First-principles data

- Mg3Si2 (P43212): r2SCAN meta-GGA real permittivity ε′ at 633 nm 0.07, Im(ε) at 633 nm 33
- LaPdAu2 intermetallic (Pmmn): r2SCAN meta-GGA La 5d PDOS at E_F (states/eV/La atom) 0.64, La 4f PDOS at E_F (states/eV/La atom) 0.048, Pd 4d PDOS at E_F (states/eV/Pd atom) 0.11, Au 5d PDOS at E_F (states/eV/Au atom) 0.052
- SrZrF6 (strontium zirconium fluoride) (Cmme): r2SCAN meta-GGA electron effective mass for density of states calculations 10 mₑ, effective DOS N_c (T = 300 K) 8.4e+20 cm^-3, E_CB2 − E_CB1 0.05 eV, effective mass of a hole (m*_h) 3.9 mₑ, hole density-of-states effective mass 4.5 mₑ, effective density of states for holes at room temperature 2.4e+20 cm^-3
- Sr2ZnSi (strontium zinc silicide) (P21/m): r2SCAN meta-GGA Sr 4d PDOS at E_F (states/eV/Sr atom) 0.11, Zn 3d PDOS at E_F (states/eV/Zn atom) 0.002, Si 3p PDOS at E_F (states/eV/Si atom) 0.097
- FePd8Cu2 intermetallic (C2/m): N12 electronic DOS in a window of about ±0.4 eV centered on the Fermi energy 1.042 states/eV per atom, degree of spin polarisation around E_F -23.46 %, maximum spin magnetic moment on a single atom 3.162 μ_B
- In5Bi intermetallic (Cmmm): r2SCAN meta-GGA per-atom electron population of the occupied In(5s) states 1.4, DOS-weighted average of E − E_F over occupied In 5s states -4.41 eV, per-atom electron population of the occupied In(5p) states 1.6, DOS-weighted average of E − E_F over occupied In 5p states -3.57 eV, per-atom electron population of the occupied Bi(6s) states 1.8, DOS-weighted average of E − E_F over occupied Bi 6s states -10.61 eV
- Nb3S4 (niobium sulfide) (P63/m): r2SCAN meta-GGA bulk modulus B 94 GPa
- B2 ZrIr: r2SCAN+rVV10 site-resolved spin magnetic moment of Ir 0.00 μ_B
- Ca4BiNTe (Cmcm), at T = 600 K: r2SCAN+rVV10 ω at 50% κ_ph accumulation 37 1/cm, ω at 90% κ_ph accumulation 224 1/cm
- LaMgPt4Ga2 intermetallic (R-3m): r2SCAN meta-GGA average Bader volume per La atom 21.3 Å^3, average Bader volume per Mg atom 4.7 Å^3, average Bader volume per Pt atom 23.0 Å^3, average Bader volume per Ga atom 12.7 Å^3
- GeP2 (Pbam): r2SCAN+rVV10 Ge root mean square displacement (1D RMSD) at 0 K 0.042 Å, P root mean square displacement (1D RMSD) at 0 K 0.051 Å
- Ti4TaCu5 intermetallic (P4/mmm): PET-OMat-S (machine-learned potential) VRH shear modulus G 25.78 GPa, E_Hill 72.52 GPa, C11 132.0 GPa, C12 127.0 GPa, C13 122.5 GPa, C33 166.1 GPa
- Mg2Cd2SeTe3 (Amm2): DFT (PBEsol) onset of the high-absorption region (α ≥ 10/μm) 2.527 eV, reflectance (589 nm) 25.61 %, real refractive index (589 nm) 3.035, extinction coefficient κ (λ = 589 nm) 0.200, real refractive index (193 nm) 1.546, extinction coefficient κ (λ = 193 nm) 2.343
- MnAlSn intermetallic (Pnma), (001)-plane biaxial strain: +1.6%, cell clamped out of plane: PBEsol+DMFT largest screened d-shell local moment in the paramagnetic phase 0.899 μ_B, maximum short-time (τ = 0) d-shell moment 2.121 μ_B
- Ti3Al intermetallic (P63/mmc): r2SCAN meta-GGA mean atomic volume 16.6 Å³/atom [experimental value: volume = 16.72 Å³/atom (300 K, diffraction)]
- MgCu2In2S5 (magnesium copper indium sulfide) (Cm), +4.5% biaxial strain parallel to (010): PET-OMAD-S+D3(BJ) (machine-learned potential) frequency of the lowest Γ-point optical mode (negative values denote imaginary frequencies) 46.74 1/cm
- WTiSi2C4(11-20) slab (P3m1), t_film = 6.3 Å: HSE06 hybrid DFT theoretical direct band gap 0.616 eV
- FePd4Au5 intermetallic (C2/m): r2SCAN meta-GGA magnetization 0.29 T, spin polarization of the density of states at the Fermi level -42 %
- LaYRhGa (Amm2): r2SCAN meta-GGA imaginary part of the interband dielectric function at 3 eV 12, imaginary part of the interband dielectric function at 5 eV 6.3
- ZrRu2O5 (zirconium ruthenium oxide) (Pmn21): r2SCAN meta-GGA (remark: the magnetic order is undecided) magnetic moment 0.05 μ_B/atom
- ordered CoSi0.5Ge0.5 (P21), in the Ru2SiGe lattice: PBEsol+DMFT largest screened d-shell local moment in the paramagnetic phase 0.168 μ_B, maximum short-time (τ = 0) d-shell moment 1.398 μ_B, mass enhancement m*/m 1.431
- OsCd2H6 (osmium cadmium hydride) (Fm-3m): HSE06 hybrid DFT theoretical min. direct gap 4.08 eV, theoretical band gap with SOC 3.43 eV, theoretical spin-orbit-corrected direct band-gap energy 3.95 eV
- FrNiNbO2F4 (C2): r2SCAN+U per-atom electron population of the occupied F(2p) states 5.7, band center ε_2p − E_VBM of occupied F states -3.39 eV
- SrHfO3 (strontium hafnium oxide) (R-3), at T = 300 K: r2SCAN meta-GGA ω at 50% κ_ph accumulation 49 1/cm, ω at 90% κ_ph accumulation 132 1/cm